Simulation summary

When ZrMo (space group Pm$\bar{3}$m) (at the lattice parameters of TiMo) is calculated with DFT-PBEsol, the electron-phonon coupling parameter is 1.350 and the mean free path l$_e$ of conduction electrons at 300 K is 3.242 nm. When UAsTe (space group I4/mmm) is calculated with r2SCAN+rVV10 (remark: the magnetic order is undecided), the total magnetic moment per atom is 0.00 μ_B/atom. Experiment gives it a saturation moment per atom of 0.43 μB (magnetization). When 4H-SiC, doped with 10^18.7 cm⁻³ Al, grown at 1500 °C with anion share 0.8 is calculated with r2SCAN, the log10 of the p-type carrier density in 1/cm³ is 17.99 and the dopant supersaturation is -0.791 eV. When Ni$_2$Ga$_3$ (space group P$\bar{3}$m1) is calculated with DFT-PBEsol, the unit-cell edge length a is 4.004 angstrom, the unit-cell parameter c is 4.862 angstrom, the density is 8.035 g cm⁻³, the nearest-neighbor distance averaged over all atoms is 2.417 angstrom, the d$_{min}$(Ga–first shell) is 2.412 angstrom and the longest Ga–neighbour distance in the first coordination sphere is 2.898 angstrom. Experiment gives Ni2Ga3 (P-3m1) a = 4.06, c = 4.9 Å (D5_13 type). We ran DFT-r2SCAN on LiZn2AlTe4 (space group I-42m) and found that its density is 4.80 g cm⁻³, its decomposition energy (negative if stable) is 8 meV atom⁻¹ and its energy of cohesion is 2.85 eV atom⁻¹. When LaPt2B (space group P6222) is calculated with r2SCAN+rVV10, the total magnetic moment per atom is 0.00 μ_B/atom. When ordered In$_{0.5}$Ga$_{0.5}$N (space group P3m1) (under biaxial strain of -1.2% in the (0001) plane) is calculated with DFT-PBEsol, the average volume per atom is 13.1 Å3/atom. We ran DFT-r2SCAN on BaHg$_2$Zn$_2$ (space group I4/mmm) and found that its density is 8.82 g cm⁻³, its decomposition energy (negative if stable) is 74 meV atom⁻¹, its energy of cohesion is 1.51 eV atom⁻¹ and its N(E$_F$) is 0.62 per eV per atom. When Y$_2$Ni$_2$Sn (space group Immm) is calculated with a learned potential, quasi-harmonic to first order, on a structure that the potential relaxed and DFT didn't, the MLIP-predicted c-axis CTE at 300 K is 12.0 ppm/°C. When Mo3ReS8 (space group Imm2) (at 1 GPa) is calculated with PBE+D3(BJ), the unit-cell edge length a is 3.124 angstrom, the b lattice parameter is 23.81 angstrom, the unit-cell parameter c is 5.433 angstrom, the density is 6.004 g cm⁻³, the nearest-neighbor distance averaged over all atoms is 2.389 angstrom and the d$_{min}$(Re–first shell) is 2.369 angstrom. When Tl$_2$AgMoF$_6$ (space group Fm$\bar{3}$m) is calculated with r2SCAN+U (remark: the magnetic order is undecided), the highest magnetic moment on any atom is 1.74 μB, the μ_0M_s is 0.20 T and the energy change from FM to the most stable non-FM ordering is 0.0 meV per magnetic atom. We ran DFT-r2SCAN on NaPSeS$_2$ (space group P2$_1$) and found that its ΔE$_f$ is -0.64 eV atom⁻¹. We ran an independent-particle absorption spectrum (r2SCAN, shifted to HSE06's gap) on Ba2SrSn2O7 (space group I4/mmm) and found that its birefringence value (Δn) at λ = 589 nm is 0.023, its n at 589 nm is 1.97 and its calculated offset of the absorption edge above E$_g$ is 0.48 eV. We ran DFT-PBEsol on ordered ZnS$_{0.75}$Se$_{0.25}$ (space group P3m1) (under biaxial strain of +0.5% in the (11$\bar{2}$0) plane) and found that its static dielectric constant κ is 9.4. We ran HSE06+D3 on ordered MgTe$_{0.5}$Se$_{0.5}$ (space group R32) and found that its total magnetic moment per atom is 0.00 μ_B/atom. We ran DFT-r2SCAN on ThCu$_2$P$_2$ (space group P$\bar{3}$m1) and found that its density is 7.74 g cm⁻³, its decomposition energy (negative if stable) is 27 meV atom⁻¹ and its energy of cohesion is 4.98 eV atom⁻¹.